Calculated properties

We ran r2SCAN on rhombohedral Pu$_3$PN$_3$ (R$\bar{3}$) and found that its hole mass (in the ab plane) is 4.9 m_e and its hole mass (along c) is 3.9 m_e.

When monoclinic RbTl$_3$In$_2$Br$_6$ (C2/m) is calculated with r2SCAN+rVV10, the hole mass (at 3° from [10−1]) is 0.49 m_e, the hole mass (at 3° from [101]) is 0.63 m_e and the hole mass (along b) is 0.93 m_e.

We ran r2SCAN+rVV10 on HfI2Cl2 (P2/c) and found that its hole mass (at 2° from [101]) is 0.73 m_e, its hole mass (along [10−1]) is 12 m_e and its hole mass (along b) is 20 m_e.

We ran r2SCAN+rVV10 on monoclinic Na$_2$CeTbSe$_4$ (P2/m) and found that its hole mass (along b) is 20 m_e.

We ran r2SCAN+rVV10 on tetragonal Na$_2$MgSiSe$_4$ (I$\bar{4}$) and found that its hole mass (in the ab plane) is 3.0 m_e and its hole mass (along c) is 1.2 m_e.

When CsRbFeCl4 (P-1) is calculated with r2SCAN+U+rVV10, the hole mass (along a) is 10 m_e.

When orthorhombic aluminum arsenate (AlAsO$_4$) (C222$_1$) is calculated with r2SCAN, the hole mass (along c) is 3.4 m_e, the hole mass (along b) is 3.9 m_e and the hole mass (along a) is 4.0 m_e.

We ran r2SCAN+U on Cd2CoO4 (P21/c) and found that its hole mass (at 25° from a) is 1.9 m_e, its hole mass (along b) is 3.6 m_e and its hole mass (at 4° from [101]) is 4.5 m_e.

When orthorhombic La$_4$N$_2$Se$_3$ (Pnma) is calculated with r2SCAN+rVV10, the hole mass (along a) is 0.33 m_e, the hole mass (along c) is 3.6 m_e and the hole mass (along b) is 3.8 m_e.

When bromapatite (Ca$_5$(PO$_4$)$_3$Br) is calculated with r2SCAN, the hole mass (along c) is 0.27 m_e.

We ran r2SCAN on orthorhombic CsAlSiO$_4$ (Pna2$_1$) and found that its hole mass (along b) is 2.9 m_e, its hole mass (along c) is 3.3 m_e and its hole mass (along a) is 3.9 m_e.

We ran r2SCAN+rVV10 on rhombohedral Rb$_3$K$_3$CdBr$_8$ (R$\bar{3}$m) and found that its hole mass (in the ab plane) is 11 m_e and its hole mass (along c) is 20 m_e.

When Rb2CdBr2Cl2 (I4/mmm) is calculated with r2SCAN+rVV10, the hole mass (in the ab plane) is 2.6 m_e and the hole mass (along c) is 5.5 m_e.

We ran r2SCAN+rVV10 on tetragonal beryllium hypophosphite (Be(H$_2$PO$_2$)$_2$) (P4$_1$2$_1$2) and found that its hole mass (in the ab plane) is 10 m_e and its hole mass (along c) is 1.6 m_e.

When (N2H5)(BF4) (C2/c) is calculated with r2SCAN+rVV10, the hole mass (along b) is 3.6 m_e and the hole mass (at 9° from a) is 15 m_e.

We ran r2SCAN on T′-neodymium cuprate and found that its hole mass (in the ab plane) is 0.34 m_e.

We ran r2SCAN+rVV10 on monoclinic CsLiTlBr$_3$ (P2$_1$/m) and found that its hole mass (along b) is 3.3 m_e, its hole mass (at 15° from [101]) is 5.2 m_e and its hole mass (at 17° from [10−1]) is 19 m_e.

When tetragonal Sr$_2$Cu$_3$O$_4$Cl$_2$ (I4/mmm) is calculated with r2SCAN, the hole mass (in the ab plane) is 0.92 m_e.

We ran r2SCAN+rVV10 on monoclinic TaTe$_2$Cl$_2$ (C2/m) and found that its hole mass (at 4° from [101]) is 0.69 m_e, its hole mass (at 9° from [10−1]) is 3.3 m_e and its hole mass (along b) is 3.7 m_e.

We ran r2SCAN+rVV10 on tetragonal K$_2$ReOBr$_5$ (I4mm) and found that its hole mass (in the ab plane) is 1.4 m_e.

When rhombohedral TlIn$_2$GaCl$_6$ (R3) is calculated with r2SCAN+rVV10, the hole mass (in the ab plane) is 2.5 m_e and the hole mass (along c) is 2.3 m_e.

When orthorhombic CsRb$_3$Se$_2$ (Pmc2$_1$) is calculated with r2SCAN+rVV10, the hole mass (along a) is 1.6 m_e, the hole mass (along c) is 3.9 m_e and the hole mass (along b) is 5.0 m_e.

When tetragonal Rb$_2$NbCl$_5$F (I4mm) is calculated with r2SCAN+rVV10, the hole mass (in the ab plane) is 38 m_e.

When GaSe (epsilon (AB stacking), P-6m2) is measured, the hole mass is 1.1 m_e (in the basal plane, 85 K, ARPES). When monoclinic gallium selenide (GaSe) (C2/m) is calculated with r2SCAN+rVV10, the hole mass (at 2° from [10−1]) is 0.14 m_e, the hole mass (along b) is 0.93 m_e and the hole mass (at 22° from the normal to the ab plane) is 1.8 m_e.

We ran r2SCAN+U on monoclinic CsNa$_2$MoF$_6$ (P2$_1$/c) and found that its hole mass (along b) is 20 m_e and its hole mass (at 2° from a) is 46 m_e.

When epsilon-FeO(OH) (Pmn21) is calculated with r2SCAN+U, the hole mass (along a) is 0.68 m_e, the hole mass (along b) is 2.1 m_e and the hole mass (along c) is 2.8 m_e.

We ran r2SCAN on TlPaSiO5 (C2/c) and found that its hole mass (along b) is 1.5 m_e, its hole mass (at 14° from [101]) is 1.5 m_e and its hole mass (at 8° from [10−1]) is 3.3 m_e.

When tetragonal CsTl(SH)$_2$ (I4/m) is calculated with r2SCAN+rVV10, the hole mass (in the ab plane) is 1.2 m_e and the hole mass (along c) is 1.4 m_e.

We ran r2SCAN+U on SrFeIrO5 (P-1) and found that its hole mass (at 3° from c) is 1.5 m_e and its hole mass (at 20° from b) is 22 m_e.

We ran r2SCAN+rVV10 on C24H22Cl6N6O4Zn (C2) and found that its hole mass (along b) is 14 m_e and its hole mass (at 14° from a) is 44 m_e.

We ran r2SCAN+rVV10 on triclinic CuC$_{10}$N$_2$H$_6$I$_4$Br$_2$ (P$\bar{1}$) and found that its hole mass (at 12° from the normal to the bc plane) is 3.2 m_e, its hole mass (at 17° from c) is 15 m_e and its hole mass (at 14° from the normal to the ac plane) is 39 m_e.

When rhombohedral Y$_6$WO$_{12}$ (R$\bar{3}$) is calculated with r2SCAN, the hole mass (in the ab plane) is 2.9 m_e and the hole mass (along c) is 9.1 m_e.